First-principles data

r2SCAN+rVV10 predicts that MgZnSe2 (space group I-42d) has a m<sub>p</sub>* (large electron polaron) of 0.193 m0, a Fröhlich polaron coupling constant α<sub>e</sub> of conduction-band electrons of 0.55, an electron Fröhlich polaron binding energy E<sub>pol</sub> of 19.6 meV, a Fröhlich polaron coupling constant α<sub>h</sub> of valence-band holes of 1.29, a large hole polaron binding energy of 46.7 meV and an average LO phonon energy of 36 meV.

r2SCAN+rVV10 predicts that KVOBr<sub>2</sub> (space group P4/mmm) (remark: the magnetic order is undecided) has a largest atomic magnetic moment of 1.50 Bohr magnetons, a saturation magnetization of 0.22 T, an absolute spin polarisation at the Fermi level of 100 % and an E(lowest non-FM order) − E(FM) of 0.0 meV per magnetic atom.

r2SCAN gives Pt<sub>5</sub>InAs (space group P4/mmm) a density ρ of 16.84 g cm⁻³, an E<sub>hull</sub> (compound itself excluded from the hull) of -9 meV/atom, a cohesive energy (E<sub>coh</sub>) of 5.21 eV/atom and a D(E<sub>F</sub>) of 0.13 per eV per atom.

PBEsol gives cubic aluminium phosphide (at 2 GPa) a reciprocal of the direction-averaged inverse hole effective mass of 0.347 m0, an arithmetic mean of the Voigt and Reuss shear moduli of 45.85 GPa, a VRH Young's modulus of 118.5 GPa, an elastic modulus C<sub>11</sub> of 135.7 GPa and an elastic modulus C<sub>12</sub> of 74.70 GPa.

r2SCAN+rVV10 predicts that MgMn4Te5 (space group I-4) has a total magnetic moment per atom of 0.00 μB/atom.

PET-OMat-S (machine-learned potential) predicts that Pb3S2Se (space group P-3m1) (remark: without LO-TO splitting) has an ω<sub>max</sub>(Γ) of 220 cm^-1.

r2SCAN predicts that Sc2OsIr (space group Fm-3m) has a density ρ of 11.92 g cm⁻³, a cohesive energy (E<sub>coh</sub>) of 6.60 eV/atom and a D(E<sub>F</sub>) of 0.47 per eV per atom.

PBEsol gives ordered Ga<sub>0.5</sub>Al<sub>0.5</sub>N (space group P3m1) (+3% biaxial strain in the (0001) plane, other dimensions held) an energy relative to the unstrained structure of 28.02 meV/atom and a ⟨σ<sub>∥</sub>⟩ (tension positive) of 13.01 GPa.

PBE predicts that Sc<sub>4</sub>Ir<sub>5</sub>In (space group P4/m) has a formation energy from the elements of -0.85 eV/atom.

r2SCAN+U predicts that tavorite lithium iron fluorosulphate (space group P-1) has a calculated minimum direct band gap of 3.41 eV.

r2SCAN predicts that Cu<sub>2</sub>SiTe<sub>3</sub> (space group Cc) has a density ρ of 5.73 g cm⁻³, an E<sub>hull</sub> (compound itself excluded from the hull) of 18 meV/atom and a cohesive energy (E<sub>coh</sub>) of 3.32 eV/atom. Experiment gives Cu2SiTe3 (cubic or tetragonal) a density of 5.47 g/cm³ (300 K).

PBEsol gives a neutral vacancy on the Hf sublattice (V<sub>Hf</sub>) (next to 3 Hf, 12 Mo and 1 Zr) in ordered Hf<sub>0.75</sub>Zr<sub>0.25</sub>Mo<sub>2</sub> (space group R3m) (36-atom cell) a density of electronic states g(E) within roughly 0.4 eV on either side of the Fermi level of 0.726 states/eV per atom.

PET-OMAD-S (machine-learned potential) predicts that ordered InSb<sub>0.75</sub>As<sub>0.25</sub> (space group P-43m) has an atomic volume of 32.9 Å3/atom.

HSE06 predicts that wurtzite GaN (space group P63mc) has a calculated electronic band gap of 3.24 eV. Experimentally, it has a band gap of 3.4 eV (hexagonal).

PET-OMat gives ErAlWO<sub>6</sub> (space group P312) a MLIP-predicted thermal pressure coefficient αK_T at 300 K of 2.54 MPa/K.

r2SCAN, of the electrons alone, at long wavelengths predicts that HoOBr (space group P4/nmm) has a birefringence δ of 0.155 and a refractive index of 1.974.

PBE+D3(BJ) gives a sheet of TiSSe (space group P3m1) (2 layers) an energy of cleavage of 0.56 J/m2.

r2SCAN gives NaZnPO4 (space group P21/c) a calculated electronic band gap of 4.58 eV.

PBEsol gives a neutral vacancy on the Be sublattice (V<sub>Be</sub>) (site 5 of 5) in Be<sub>5</sub>ZnO<sub>6</sub> (space group Cm) (36-atom cell, from the pure elements) (remark: doubtful: it includes the strain energy of another functional's geometry) an energy of formation of 8.43 eV.

a calculation of masses (PBEsol's bands fitted to HSE06's, with spin-orbit coupling) gives ZrICl (space group R3m) a m*<sub>DOS</sub>,e (HSE06) of 1.57 m0, a min[E<sub>CB2</sub>(k) − E<sub>CB1</sub>(k)] for k near the CBM (HSE06) of 0.99 eV, an assured electron DOS mass m<sub>de</sub> calculated with the HSE06 hybrid functional of 1.57 m0 and a HSE06 limited electron DOS mass of 1.57 m0.

r2SCAN predicts that Lu4W3Mo3O24 (space group P21212) has an atomic volume of 20.1 Å3/atom.

PBEsol with the coupling to phonons gives BaIrP (space group P2<sub>1</sub>3) a linear specific heat coefficient of 3.06 mJ/(mol K²).

r2SCAN gives Be<sub>2</sub>(BO<sub>3</sub>)Br (space group C2) a density ρ of 2.78 g cm⁻³, an E<sub>hull</sub> (compound itself excluded from the hull) of -54 meV/atom and a cohesive energy (E<sub>coh</sub>) of 5.88 eV/atom.

PBEsol predicts that AlTaCN (space group P3m1) has a Θ<sub>D</sub> (elastic) of 460.3 K.

PET-OMAD-S+D3(BJ) (machine-learned potential) gives ordered Mg<sub>0.5</sub>Zn<sub>0.5</sub>Te (space group P6<sub>3</sub>mc) a mean phonon thermal conductivity κ<sub>ph</sub> at a temperature of 300 K of 6.210 W/m-K, a κ<sub>L</sub> perpendicular to c at 300 K of 6.637 W/m-K, a lattice thermal conductivity κ<sub>L</sub> along c at 300 K of 5.356 W/m-K and an average lattice thermal conductivity of the isotopically pure crystal at 300 K of 6.397 W/m-K.

r2SCAN+rVV10 gives ordered Cs<sub>3</sub>Sb<sub>0.5</sub>As<sub>0.5</sub> (space group R-3m) a total magnetic moment per atom of 0.00 μB/atom.

r2SCAN gives KPb<sub>2</sub>Ta<sub>3</sub>O<sub>10</sub> (space group P1) a density ρ of 8.09 g cm⁻³ and a cohesive energy (E<sub>coh</sub>) of 6.28 eV/atom.

PBE force theorem predicts that Cs<sub>2</sub>Mn<sub>7</sub>As<sub>4</sub>Te<sub>2</sub> (space group Pmm2) (transition: Curie) has a θ<sub>CW</sub> (magnetic force theorem) of -2204 K.

r2SCAN+rVV10 gives MgPdI<sub>4</sub> (space group Cm) a density ρ of 4.78 g cm⁻³, an E<sub>hull</sub> (compound itself excluded from the hull) of 80 meV/atom and a cohesive energy (E<sub>coh</sub>) of 2.68 eV/atom.

r2SCAN gives K<sub>2</sub>Mg(TeO<sub>3</sub>)<sub>2</sub> (space group R-3m) a density ρ of 4.11 g cm⁻³, an E<sub>hull</sub> (compound itself excluded from the hull) of 33 meV/atom and a cohesive energy (E<sub>coh</sub>) of 4.00 eV/atom.

r2SCAN gives magnesium germanium nitride (space group R-3m) a reciprocal of the direction-averaged inverse hole effective mass of 0.699 m0.

PBE+D3(BJ) gives hexagonal cadmium selenide (-2% biaxial strain in the (0001) plane) an atomic volume of 28.3 Å3/atom. As measured, unstrained CdSe (P63mc) has a volume of 28.05 Å³/atom (diffraction).